Computed values

In the lab, La2O3 (Ia-3) shows a volume of 18.62 Å³/atom (diffraction). r²SCAN predicts that hexagonal lanthanum sesquioxide (space group P-3m1) has a volume per atom of 16.4 Å^3/atom.
rev-vdW-DF2 gives ZnAl2GeO6 (space group P-3m1) a volume per atom of 10.8 Å^3/atom.
Experimentally, ZnMoO4 (P-1) has a volume of 14.27 Å³/atom (diffraction). LDA predicts that alpha-zinc molybdenum oxide has a volume per atom of 13.8 Å^3/atom.
r²SCAN predicts that Sc6BSe5 (space group C2/m) has a volume per atom of 19.6 Å^3/atom.
N12 predicts that MgAu2GeSe4 (space group I-42m) has a volume per atom of 25.3 Å^3/atom.
r²SCAN gives HfZr2Si2 (space group P4/mbm) a volume per atom of 18.5 Å^3/atom.
r²SCAN gives ScPt6Sn (space group P4/mmm) a volume per atom of 16.0 Å^3/atom.
r2SCAN+rVV10 gives SrTmInBr6 (space group P-31c) a volume per atom of 36.4 Å^3/atom.